Within DFT-PBE, URh3B2 [P6/mmm] is found to have a heat of formation of -0.53 eV per atom.

Within r²SCAN+rVV10, CsK2As7P4 [P-1] is found to have a heat of formation of -0.33 eV per atom.

Within r²SCAN+rVV10, Li2BC [P-6m2] is found to have a heat of formation of -0.32 eV per atom.

Ti2MoAl5 [P4/mmm] was studied in RPBE, where its heat of formation equals -0.32 eV per atom.

Within DFT (r2SCAN), RbK3O2 [P42/mcm] is found to have a heat of formation of -1.13 eV per atom.

K4I3Br [Pm-3m] was studied in DFT-PBE, where its heat of formation equals -1.56 eV per atom.

Within DFT (r2SCAN), ZnGeP2S6 [P-31c] is found to have a heat of formation of -0.38 eV per atom.

Within rev-vdW-DF2, TaWTe4 [P-6m2] is found to have a heat of formation of -0.17 eV per atom.

SrCaW2O8 [I-4] was studied in DFT-PBE, where its heat of formation equals -2.65 eV per atom.

Pb2HgTe3 [P-3m1] was studied in DFT-PBEsol, where its heat of formation equals -0.23 eV per atom.

Within DFT (r2SCAN), Zr2Ge2SbTe [P4/nmm] is found to have a heat of formation of -0.77 eV per atom.

Measurements on WS2 (P63/mmc) find a formation enthalpy of -259.4 kJ/mol (thermochemical tables). rhombohedral tungsten disulfide was studied in SevenNet-l3i5 (machine-learned potential) (remark: doubtful: it includes the strain energy of another functional's geometry), where its heat of formation equals -0.81 eV per atom.

Within DFT (r2SCAN), Na4CuAuAs2 [C2/m] is found to have a heat of formation of -0.54 eV per atom.

LiFe2VS4 [P-42m] was studied in r²SCAN+rVV10, where its heat of formation equals -0.90 eV per atom.

Heusler Ru2TiSi was studied in r²SCAN+rVV10, where its heat of formation equals -0.98 eV per atom.

Within DFT-PBE, TlFeF4 [Ama2] is found to have a heat of formation of -2.07 eV per atom.

Ti2IrAl [P4/mmm] was studied in DFT-PBEsol, where its heat of formation equals -0.57 eV per atom.

cesium chromium triiodide [C2/c] was studied in r²SCAN+rVV10, where its heat of formation equals -1.09 eV per atom.

Within r²SCAN+U, LiBeMoO3 [Pc] is found to have a heat of formation of -2.29 eV per atom.

Hg6S3F2 [Fmm2] was studied in r²SCAN+D4, where its heat of formation equals -0.58 eV per atom.

CaCu2 [Imma] was studied in DFT-PBE, where its heat of formation equals -0.13 eV per atom.

BaAu2Si2 [I4/mmm] was studied in DFT (r2SCAN), where its heat of formation equals -0.47 eV per atom.

Nb2O3Br3 [C2] was studied in r²SCAN+rVV10, where its heat of formation equals -2.00 eV per atom.

Within DFT (r2SCAN), Hg2Zn2(SO4)3 [P1] is found to have a heat of formation of -1.34 eV per atom.

NaZn2Bi2 [I4/mmm] was studied in r²SCAN+rVV10, where its heat of formation equals -0.12 eV per atom.

CsCoCrSe2 [I-4m2] was studied in DFT (r2SCAN), where its heat of formation equals -0.74 eV per atom.

NiAs-type BeTe [P63/mmc] was studied in r²SCAN+rVV10, where its heat of formation equals 0.08 eV per atom.

Within DFT-PBEsol, tavorite-type basic ferric sulfate is found to have a heat of formation of -1.30 eV per atom.

silver aluminum telluride [I-42d] was studied in optB88-vdW, where its heat of formation equals -0.37 eV per atom.

In2NP [R3m] was studied in DFT-PBEsol, where its heat of formation equals 0.06 eV per atom.

CoCuGa2 [Fm-3m] was studied in DFT-PBEsol, where its heat of formation equals -0.15 eV per atom.

Rb2Cd3 [P-3] was studied in r²SCAN+rVV10, where its heat of formation equals -0.01 eV per atom.